DFT results

compound & space group & lab value & method & volume by a learned potential, on a structure that it relaxed and DFT didn't [Å³ per atom] & formation energy by a learned potential, on a structure that it relaxed and DFT didn't [eV per atom] & energy above rivals by a learned potential, on a structure that it relaxed and DFT didn't [meV per atom] \\
\hline
CsSc$_2$Ge$_2$ & I4/mmm & - & a learned potential, on a structure that the potential relaxed and DFT didn't & 31.33 & -0.282 & 396 \\
Nd$_2$Cd$_3$Zn$_3$Ge$_3$ & P-62m & - & a learned potential, on a structure that the potential relaxed and DFT didn't & 20.08 & -0.402 & 25 \\
ZnF$_2$ & Fm-3m & ZnF2 (P42/mnm): volume = 11.56 Å³/atom (diffraction), formation enthalpy = -764.4 kJ/mol (298 K, fluorine bomb calorimetry) & a learned potential, on a structure that the potential relaxed and DFT didn't & 10.17 & -2.517 & 141 \\